r2SCAN predicts that orthorhombic TiTa2C2 (No. 71) has a lowest optical phonon frequency at Γ (imaginary shown as negative) of 158.3 cm^-1.
PBEsol predicts that the (111) surface of tetragonal Hf2TiSi2 (No. 127) has a work function of 4.24 eV.
GW (G0W0@r2SCAN) predicts that rhombohedral TiTa3O6 (No. 148) has a theoretical min. direct gap of 1.26 eV, a quasiparticle renormalization factor Z at the VBM of 0.72, a Z factor at the conduction band edge of 0.68, a theoretical SOC-corrected band gap of 1.17 eV and a theoretical minimum direct band gap with spin-orbit coupling of 1.26 eV.
r2SCAN predicts that monoclinic SnNb2O6 (No. 15) has a volume per atom of 13.0 Å³ per atom. When it is measured, the volume is 12.87 Å³/atom (diffraction).